{"compound": "Ra(IO₃)₂", "space_group": "C2/c, No. 15", "method": "DFT-r2SCAN", "mh at 2° to [001] [m₀]": 1.1, "hole eff. mass (b direction) [m₀]": 7.0, "hole effective mass at 2° from the a* axis [m₀]": 9.3}
{"compound": "wolframite-type ScTaO₄", "method": "DFT-r2SCAN", "mean Sc on-site force constant [N/m]": 229, "mean Ta on-site force constant [N/m]": 532, "mean O on-site force constant [N/m]": 230}
{"compound": "Li₃Sr₂PaSe₆", "space_group": "C2/m, No. 12", "method": "r2SCAN+rVV10", "cell volume per atom [A^3/atom]": 25.4}
{"compound": "CaLaIn₂", "space_group": "I4/mmm, No. 139", "method": "DFT-r2SCAN", "E_f [eV per atom]": -0.64}
{"compound": "cubic BaS(100) on cubic PbTe(100)", "method": "r2SCAN+rVV10 with HSE06 band edges", "band offset VBM(BaS) − VBM(PbTe) [eV]": -1.87}
{"compound": "FeB-type NdPt", "method": "DFT-r2SCAN", "average Nd Bader charge [e]": 1.55, "average Pt Bader charge [e]": -1.55}
{"compound": "Ta2MoSi", "space_group": "P42/mmc", "method": "DFT-PBEsol", "lowest zone-center optical phonon frequency (negative if imaginary) [cm-1]": 86.65, "phonon contribution to the basal-plane electrical resistivity at 300 K [micro-ohm cm]": 45.37, "phonon resistivity ρph parallel to c at T = 300 K [micro-ohm cm]": 45.59, "electron-phonon coupling constant λ": 0.449, "electron mean free path λ (300 K) [nm]": 5.261}
{"compound": "MgHfN₂", "space_group": "R3̄m, No. 166", "system": "ε_[0001] = -1%, uniaxial", "method": "DD-PBE0", "calculated bandgap energy [eV]": 2.09}
{"compound": "Fr2ScInBr6", "space_group": "Fm-3m", "system": "Zn substituting for In, 1 in 4", "method": "DFT-HSE06", "total magnetization of the cell [Bohr magnetons]": 1, "maximum spin magnetic moment on a single atom [Bohr magnetons]": 0.383}
{"compound": "Y₃Pd₂Ga₇", "space_group": "R3̄m, No. 166", "method": "MACE-MPA-0 (machine-learned potential)", "GH [GPa]": 41.49, "VRH Young's modulus [GPa]": 106.0, "elastic modulus C11 [GPa]": 135.1, "elastic modulus C12 [GPa]": 49.95, "elastic modulus C13 [GPa]": 49.28, "elastic modulus C33 [GPa]": 148.5}
{"compound": "orthorhombic PdGe", "system": "(011) surface plane", "method": "DFT-r2SCAN", "r²SCAN adsorption energy of H [eV]": -0.16, "E_ads of CO (r2SCAN) [eV]": -0.558, "atomic hydrogen adsorption energy minus CO adsorption energy from the r²SCAN meta-GGA [eV]": 0.39}
{"compound": "MgZr₂Ta", "space_group": "Pmmm, No. 47", "method": "DFT-r2SCAN", "real relative permittivity (n² − k²) at 633 nm": -3.5, "ε″(633 nm)": 23}
{"compound": "SrPdCuP2", "space_group": "I-4m2", "method": "DFT-r2SCAN", "interband ε2 at 0.5 eV": 9.6, "interband ε2 at 0.75 eV": 7.8, "interband ε2 at 1 eV": 4.9, "interband ε2 at 1.25 eV": 5.9, "interband ε2 at 1.5 eV": 14, "interband ε2 at 2 eV": 14}
{"compound": "Cu₃Sc₂InO₆", "space_group": "C2/m, No. 12", "method": "DFT-PBEsol", "remark": "doubtful: it relaxed to a cell whose proportions differ from the given one's by over 8%", "cell volume per atom [A^3/atom]": 13.0}
{"compound": "Ti₃Cu", "space_group": "Pm3̄n, No. 223", "method": "DFT-PBEsol", "remark": "without LO-TO splitting", "highest-frequency Γ mode without LO–TO splitting [cm-1]": 298}
{"compound": "NiAs-type TiSe", "method": "DFT-r2SCAN", "cell volume per atom [A^3/atom]": 18.1, "observed": "volume = 17.06 Å³/atom (diffraction)"}
{"compound": "RbCoMoCl₆", "space_group": "C2, No. 5", "method": "r2SCAN+U+rVV10", "Rb 4p orbital occupancy per atom": 6.0, "rubidium 4p band centre (filled states only, valence band top at zero) [eV]": -9.29, "Co 3d orbital occupancy per atom": 7.2, "cobalt 3d band centre (filled states only, valence band top at zero) [eV]": -3.21, "Mo 4d orbital occupancy per atom": 4.5, "molybdenum 4d band centre (filled states only, valence band top at zero) [eV]": -2.56}
{"compound": "MgMoTeO6", "space_group": "P21212", "method": "an optimally tuned hybrid with spin-orbit coupling", "calculated bandgap energy [eV]": 4.92}
{"compound": "Na₂LaScTe₄", "space_group": "P2/m, No. 10", "method": "DFT-PBEsol", "cell volume per atom [A^3/atom]": 30.9}
{"compound": "Cu₂CdSiSe₄", "space_group": "Pmn2₁, No. 31", "method": "derived from AMSET without the carriers' screening of phonons (r2SCAN's bands fitted to HSE06's, with spin-orbit coupling), and from the phonons' Boltzmann equation (r2SCAN+rVV10)", "figure of merit zT at 600 K and optimal electron doping, with κl scaled from its 300 K value": 0.24}
{"compound": "CaPdAu", "space_group": "Imma, No. 74", "method": "DFT-r2SCAN", "calculated bandgap energy [eV]": 0.00}
{"compound": "TiNbPdZn", "space_group": "P4mm, No. 99", "method": "DFT-r2SCAN", "zz component of the Ti electric-field-gradient tensor in its principal axis system [×10²¹ V/m²]": -1.87, "asymmetry parameter of the electric field gradient at Ti": 0.00, "Ti quadrupolar coupling magnitude [MHz]": 11.1, "maximum titanium nuclear quadrupole resonance (NQR) frequency [MHz]": 2.39, "zz component of the Nb electric-field-gradient tensor in its principal axis system [×10²¹ V/m²]": -0.63, "asymmetry parameter of the electric field gradient at Nb": 0.00}
{"compound": "Ti2AlC MAX phase", "space_group": "P63/mmc", "method": "DFT-r2SCAN", "Ti-projected ⟨ωph⟩ [cm-1]": 288, "Al-projected ⟨ωph⟩ [cm-1]": 225, "C-projected ⟨ωph⟩ [cm-1]": 609}
{"compound": "Ca₂IrZnC", "space_group": "P4/mmm, No. 123", "method": "PET-OMat-S (machine-learned potential)", "E_f [eV per atom]": -0.29}
{"compound": "CaAlB3O7", "space_group": "Cmme", "method": "DFT-r2SCAN", "C11 [GPa]": 360, "C12 [GPa]": 117, "C13 [GPa]": 69.1, "C22 [GPa]": 477, "C23 [GPa]": 77.9, "C33 [GPa]": 431}
{"compound": "MnRuIrSn", "space_group": "F-43m", "method": "DFT-r2SCAN", "reflectivity at 450 nm [%]": 47, "reflectivity at 550 nm [%]": 45, "reflectivity at 633 nm [%]": 46, "reflectivity at 650 nm [%]": 48}
{"compound": "GaSiAsSe", "space_group": "P-6m2", "method": "DD-r2SCANH with spin-orbit coupling", "calculated bandgap energy [eV]": 1.21}
{"compound": "Cu2InAlSeS3", "space_group": "P1", "system": "at 300 K", "method": "DFT-r2SCAN", "frequency below which phonons contribute 50% of κL in 100 nm grains [cm-1]": 45, "frequency below which phonons contribute 90% of κL in 100 nm grains [cm-1]": 69}
{"compound": "SrSO3", "space_group": "P21/m", "system": "at 600 K", "method": "DFT-r2SCAN", "frequency below which phonons contribute 50% of κL in 100 nm grains [cm-1]": 74, "frequency below which phonons contribute 90% of κL in 100 nm grains [cm-1]": 206}
{"compound": "SrCaAg2As2", "space_group": "P-3m1", "system": "at 300 K", "method": "DFT-r2SCAN", "intragrain lattice thermal conductivity along a for a grain size of 100 nm [W/m-K]": 1.4, "lattice thermal conductivity along the b axis within a single 100 nm grain [W/m-K]": 1.4, "grain-interior phonon thermal conductivity parallel to c at 100 nm grain size [W/m-K]": 0.87}
{"compound": "Nd4O4Se3", "space_group": "Amm2", "system": "electrons", "method": "r2SCAN with spin–orbit coupling", "peak relaxation-time-normalized power factor at 300 K [×10¹⁰ W/(m K² s)]": 17, "peak relaxation-time-normalized power factor at 600 K [×10¹⁰ W/(m K² s)]": 47, "peak relaxation-time-normalized power factor at 900 K [×10¹⁰ W/(m K² s)]": 76}
{"compound": "FeCN₃H₆S₂", "space_group": "C2/m, No. 12", "method": "DFT-HSE06", "calculated lowest direct bandgap [eV]": 3.00}